DFT results

Nb2Pt (space group No. 140) by HSE06 -> frequency of the lowest Γ-point optical mode (negative values denote imaginary frequencies) 97.40 cm^-1
SrCuAs (space group No. 194), As_{i} by HSE06 (remark: further charges may be stable) -> E(0/-1) - E_VBM 0.00 eV, E_CBM - E(0/-1) 0.54 eV
Co2AsPO8 (space group P-1) by HSE06+D3(BJ) -> V/N 9.6 A^3/atom
Ho3AlC (space group Pm-3m) by r2SCAN -> absorptive part of the interband relative permittivity at 0.5 eV 28, absorptive part of the interband relative permittivity at 0.75 eV 21, absorptive part of the interband relative permittivity at 1 eV 17, absorptive part of the interband relative permittivity at 1.25 eV 16, absorptive part of the interband relative permittivity at 1.5 eV 14, absorptive part of the interband relative permittivity at 2 eV 16
TlFe2S2 (space group No. 63) by HSE06 -> calculated band-gap energy 1.28 eV
Ca5MgAg6 (space group No. 71) by r2SCAN -> free-carrier plasma frequency 4.67 eV, Fermi velocity vF (rms) 5.85 ×10⁵ m/s, ρλ 15.1 ×10⁻¹⁶ Ω m², smallest principal plasma frequency 4.17 eV, ωp,max 5.23 eV, ρλ product along the best axis 12.7 ×10⁻¹⁶ Ω m²
Mn2Co2Si (space group No. 166) by r2SCAN -> theoretical density 7.35 g/cm3, decomposition energy ΔEd (compound minus competing phases) 115 meV per atom, cohesive energy (E_coh) 4.41 eV per atom, density of states at the Fermi level 0.40 per eV per atom
SnO (space group No. 29) by r²SCAN and r²SCAN+rVV10 (remark: signs depend on the cell's orientation) -> clamped-ion electro-optic coefficient r23 -0.02 pm/V, clamped-ion electro-optic coefficient r33 -1.06 pm/V, clamped-ion electro-optic coefficient r13 0.17 pm/V, clamped-ion electro-optic coefficient r42 -0.02 pm/V, clamped-ion electro-optic coefficient r51 0.17 pm/V
LiNiFeO4 (space group No. 2) by r2SCAN -> magnetization M 0.00 μB per atom
Ag(C6H6N4)(PF6) (space group No. 2) by r²SCAN+rVV10 -> calculated direct gap Eg^dir 3.87 eV
AuRhSe2 (space group No. 166) by r2SCAN -> distance to the convex hull 15 meV per atom, cohesive energy (E_coh) 3.85 eV per atom, theoretical density 8.65 g/cm3, formation energy E_f calculated with spin–orbit coupling (SOC) -0.359 eV per atom
Cs2Cd3Te4 (space group Ibam), (011) surface by r2SCAN -> γ_surf 0.24 J/m^2
HfRuPtCu (space group No. 47) by r2SCAN -> Ru magnetic moment 0.35 μ_B, Pt magnetic moment 0.04 μ_B, Cu magnetic moment 0.04 μ_B
La4SbTe7 (space group No. 115) by r²SCAN+rVV10 -> average Bader charge of La 1.69 e, average Bader charge of Sb -0.45 e, average Bader charge of Te -0.90 e
C8H8Br2CoN2S2 (space group C2/c) by r²SCAN+rVV10 -> valence-band separation Ev1 − Ev2 within the VBM spin channel 0.30 eV
ZnGeF4 (space group No. 2) by r²SCAN+rVV10 -> incompressibility 31 GPa
SrIn2P2 (space group No. 166), conduction electrons by r²SCAN with spin–orbit coupling (remark: The undoped crystal's own electrons and holes change the coefficient by 10 μV/K or more up to 10¹⁸ per cm³ at 900 K, and the second set's often at heavier doping and lower temperature too. Those values hang on the gap, and on giving electrons and holes the same relaxation time. r2SCAN usually makes a gap too narrow. HSE06 gives these bands a gap of 0.95 eV) -> maximum power factor divided by relaxation time at room temperature 30 ×10¹⁰ W/(m K² s), maximum power factor divided by relaxation time at 600 K 75 ×10¹⁰ W/(m K² s), maximum power factor divided by relaxation time at 900 K 120 ×10¹⁰ W/(m K² s)
Dy3S2Cl5 (space group No. 62) by r2SCAN -> electron band mass 2.50 m_e
AlN (space group F-43m), -2% uniaxial strain along [110] by CHGNet 0.3.0 (machine-learned potential) -> V/N 10.6 A^3/atom; vs experiment: unstrained AlN (P63mc): volume 10.43 Å³/atom (diffraction)
C4H5O4NS (space group No. 2) by r²SCAN+rVV10 -> C24 -1.6 GPa, C25 -4.3 GPa, C26 3.9 GPa, C34 -4.9 GPa, C35 -1.8 GPa, C36 -1.5 GPa
Sr5Ag2Zn (space group I4/mcm) by r2SCAN (remark: metallic, and in good metals electrons carry most of the heat) -> ratio of bulk to shear moduli (K/G) 2.04, P-wave velocity VP 3.03 km/s, shear-wave speed cs 1.65 km/s, average sound velocity 1.84 km/s, Debye characteristic temperature 166 K, minimum lattice thermal conductivity κ_min 0.32 W/m·K
(100)-oriented Tl4SrMn3F12 surface (space group No. 229), top layer SrMn3F8, then F, from the bulk band edges by HSE06 -> surface electron affinity (EA) 1.52 eV
Mn3Ni9Ga4 (space group No. 123) by r²SCAN with spin–orbit coupling -> spin-only saturation magnetization μ₀M_s 0.94 T
Ta2Fe3AlSb (space group R3m), temperature: 300 by r2SCAN -> c-axis lattice thermal conductivity at room temperature from the Boltzmann transport equation with r2SCAN 12.86 W/m·K